rhombohedral WNb3Te7Se (R3m) / r2SCAN+rVV10 / current spin polarisation P: -20 %
rhombohedral CuCo3Mo2 (R-3m) / r²SCAN (remark: doubtful: the cells may be in different spin or electronic states, so their differences needn't come from the stated change) / mean atomic volume: 12.5 Å³ per atom
Sc3RhNi2 (P4/mmm), (110) surface, 8.9 Å film / HSE / workfunction: 3.74 eV
La2AgIn8 (P4/mmm) / r²SCAN / shear modulus: 27.3 GPa / E-modulus: 70.3 GPa / ν: 0.29 / mass density: 7.49 g/cm^3 / bulk modulus: 55.6 GPa / universal anisotropic index: 0.07
orthorhombic CuTl2LiSe2 (Ibam) / r2SCAN+rVV10 / in-plane electron mass: 0.27 mₑ / electron DOS mass m_de: 0.59 mₑ / conduction band effective density of states N_c at 300 K: 1.1e+19 cm^-3 / splitting between the lowest and second-lowest conduction bands: 0.78 eV / hole mass: 0.61 mₑ / hole effective mass parallel to the layers: 0.46 mₑ
rhombohedral BiLiF6 (R-3), mobile holes (h⁺) / r2SCAN+SOC (remark: The holes are so heavy that they may hop rather than move in bands, which the calculation assumes) / Seebeck coefficient at 600 K and a carrier concentration of 1e+18 cm⁻³: 928 μV K⁻¹ / Seebeck coefficient at 600 K and a carrier concentration of 1e+19 cm⁻³: 729 μV K⁻¹ / Seebeck coefficient at 600 K and a carrier concentration of 1e+20 cm⁻³: 531 μV K⁻¹ / Seebeck coefficient at 600 K and a carrier concentration of 1e+21 cm⁻³: 332 μV K⁻¹
matlockite-type BaFBr (P4/nmm) / GGA-PBEsol / lowest zone-centre optic mode frequency (negative when imaginary): 73.27 1/cm / mean clamped-ion dielectric constant: 3.360 / orientationally averaged refractive index in the long-wavelength limit: 1.833 / birefringence Δn (n_e − n_o): -0.024; vs experiment: refractive index = 1.724 (powder, at 589 nm, along c, grain immersion in white light)
rhombohedral Cd2P2Se6 (R-3) / r2SCAN+rVV10 / root-mean-square displacement of Cd along one axis at 298 K: 0.155 angstrom / root-mean-square displacement of P along one axis at 298 K: 0.111 angstrom / root-mean-square displacement of Se along one axis at 298 K: 0.129 angstrom